Computed values

r2SCAN+rVV10 gives amorphous Si-Ca-O (cation ratio Si:Ca = 83:17) (remark: a learned potential made the glass) a mass per unit volume of 2.41 g/cc.

r2SCAN+rVV10 predicts that amorphous aluminum germanium oxide (Al₀.₅₂Ge₀.₄₈O₁.₇₄) (remark: a learned potential made the glass) has a density (d) of 3.751 g/cc, a Young's modulus of 96.745 GPa, an avg. CN of cations of 4.484, a mean bond distance of 1.796 angstrom and an E_form of -2.409 eV per atom.

GGA-PBEsol gives Ti₃Pd₁₃ in P-6m2, hexagonal a theoretical density of 10.92 g/cc, a mean nearest-neighbor separation of 2.709 angstrom, a lattice constant a of 5.489 angstrom, a unit-cell edge length c of 8.900 angstrom and an average Pd-site bond length (12 nearest neighbors) of 2.740 angstrom.

r2SCAN+rVV10 gives yttrium metaborate in P-1, triclinic a theoretical density of 3.61 g/cc and a cohesive energy of 6.98 eV per atom.

r²SCAN gives Ag₂Cu₂F₇ in Fd-3m, cubic a theoretical density of 5.69 g/cc.

r²SCAN gives amorphous Fe45B26Co18Nb11 (remark: a learned potential made the glass) a mass per unit volume of 7.61 g/cc.

r²SCAN gives Ni2Pt in P2/m a theoretical density of 13.89 g/cc, an energy relative to competing phases of 12 meV/atom, a cohesive energy of 5.09 eV per atom and an electronic DOS g(E_F) of 0.77 per eV per atom.

r²SCAN predicts that Be2SnSiAs4 in I-4 has a theoretical density of 4.68 g/cc, an energy relative to competing phases of 14 meV/atom and a cohesive energy of 3.62 eV per atom.

r²SCAN gives GaRuO₃ in C2/m, monoclinic a theoretical density of 6.61 g/cc, an energy relative to competing phases of 126 meV/atom and a cohesive energy of 4.99 eV per atom.

r²SCAN gives AgAuIn₈ in C222, orthorhombic a theoretical density of 8.101 g/cc, a mean nearest-neighbor separation of 2.862 angstrom, a lattice constant a of 6.451 angstrom, a b-axis length of 12.04 angstrom, a unit-cell edge length c of 6.454 angstrom and an average In-site bond length (4 nearest neighbors) of 2.980 angstrom.

r²SCAN predicts that ZrPdAu2 in Pmmn has a theoretical density of 14.05 g/cc, an energy relative to competing phases of -17 meV/atom, a cohesive energy of 4.82 eV per atom and an electronic DOS g(E_F) of 0.44 per eV per atom.

r²SCAN gives ScV₅Ge₅ in C2/m, monoclinic a theoretical density of 6.73 g/cc, an energy relative to competing phases of 18 meV/atom, a cohesive energy of 4.73 eV per atom and an electronic DOS g(E_F) of 0.54 per eV per atom.

r²SCAN predicts that BaNb₃VO₆ in P4mm, tetragonal has a theoretical density of 6.65 g/cc, a cohesive energy of 6.56 eV per atom and an electronic DOS g(E_F) of 0.22 per eV per atom.

r²SCAN predicts that w-boron nitride in P6₃mc, hexagonal has a theoretical density of 3.49 g/cc, an energy relative to competing phases of 78 meV/atom and a cohesive energy of 6.79 eV per atom. As measured, it has a density of 3.49 g/cm³ (wurtzite, 296 K). As measured, BN (F-43m) has a cohesive energy of 6.76 eV per atom (with the zero-point energy taken out).

r²SCAN predicts that Cd4Te3Se in P-43m has a theoretical density of 5.631 g/cc, a mean nearest-neighbor separation of 2.746 angstrom, a lattice constant a of 6.453 angstrom, an average nearest-neighbor distance around Te (CN = 4) of 2.829 angstrom and an average nearest-neighbor distance around Se (CN = 4) of 2.696 angstrom.

r²SCAN predicts that NbAlB₄ in P6/mmm, hexagonal has a theoretical density of 5.09 g/cc, an energy relative to competing phases of 25 meV/atom and an electronic DOS g(E_F) of 0.12 per eV per atom.

r2SCAN+rVV10 predicts that Ti₂Se₅ in P-1, triclinic has a theoretical density of 5.27 g/cc, an energy relative to competing phases of 6 meV/atom and a cohesive energy of 4.45 eV per atom.

vdW-DF3-opt2 gives Al2Zr2Ti2Se4S7 in P-3m1 a theoretical density of 4.01 g/cc, an energy relative to competing phases of 20 meV/atom and an electronic DOS g(E_F) of 0.09 per eV per atom.

r2SCAN+rVV10 predicts that amorphous Sn79Al7In7Zn7 oxide (remark: a learned potential made the glass) has a density (d) of 6.412 g/cc, a Young's modulus of 127.975 GPa, an avg. CN of cations of 5.675, a mean bond distance of 2.056 angstrom and an E_form of -1.829 eV per atom.

HSE gives SrSnH6 in Fm-3m a theoretical density of 2.350 g/cc, a mean nearest-neighbor separation of 1.910 angstrom, a lattice constant a of 8.435 angstrom and an average first-shell bond length around the H site of 1.843 angstrom.

r2SCAN+rVV10 gives Na₂VS₂F in P-3m1, trigonal a theoretical density of 3.13 g/cc, an energy relative to competing phases of 22 meV/atom and a cohesive energy of 4.24 eV per atom.

rev-vdW-DF2 predicts that As₄S₃Te₃ in Cm, monoclinic has a theoretical density of 5.259 g/cc, a mean nearest-neighbor separation of 2.577 angstrom, a lattice constant a of 18.86 angstrom, a b-axis length of 3.861 angstrom, a unit-cell edge length c of 6.819 angstrom and a β (conventional cell) of 97.91 deg.

r²SCAN predicts that Zr₂₇PTe₂₆ in P-6m2, hexagonal has a theoretical density of 7.43 g/cc, an energy relative to competing phases of 15 meV/atom, a cohesive energy of 5.05 eV per atom and an electronic DOS g(E_F) of 0.13 per eV per atom.

r²SCAN gives MnOs in Pm-3m a theoretical density of 15.13 g/cc, an energy relative to competing phases of 56 meV/atom, a cohesive energy of 5.73 eV per atom and an electronic DOS g(E_F) of 0.43 per eV per atom.

r²SCAN gives Ni₁₈Ge₇Si₂ in P-6m2, hexagonal a theoretical density of 8.81 g/cc, an energy relative to competing phases of 49 meV/atom, a cohesive energy of 4.73 eV per atom and an electronic DOS g(E_F) of 0.62 per eV per atom.

r2SCAN+U predicts that LaCo₂F₇ in P2₁/c, monoclinic has a theoretical density of 5.34 g/cc and an energy relative to competing phases of 81 meV/atom.

r2SCAN+U predicts that Fe₅O₆ in Cmc2₁, orthorhombic has a theoretical density of 5.55 g/cc and an energy relative to competing phases of 59 meV/atom.

r2SCAN+rVV10 gives LiTaOsSn in F-43m a theoretical density of 13.18 g/cc and a cohesive energy of 5.84 eV per atom.

GGA-PBEsol gives Li₇BaBi in P3m1, trigonal a theoretical density of 2.93 g/cc, an energy relative to competing phases of 113 meV/atom and an electronic DOS g(E_F) of 0.66 per eV per atom.

r2SCAN+rVV10 gives Cd₂Se₃S in Pm, monoclinic a theoretical density of 5.65 g/cc, an energy relative to competing phases of 79 meV/atom and a cohesive energy of 2.73 eV per atom.

r²SCAN predicts that Au₂CaSiS₄ in Pmn2₁, orthorhombic has a theoretical density of 5.209 g/cc, a mean nearest-neighbor separation of 2.256 angstrom, a lattice constant a of 8.155 angstrom, a b-axis length of 6.933 angstrom, a unit-cell edge length c of 6.657 angstrom and an average Ca-site bond length (4 nearest neighbors) of 2.801 angstrom.

r2SCAN+rVV10 gives amorphous tin aluminum gallium oxide (Sn₀.₅₁Al₀.₃Ga₀.₁₉O₁.₇₅₅) (remark: a learned potential made the glass) a mass per unit volume of 5.56 g/cc.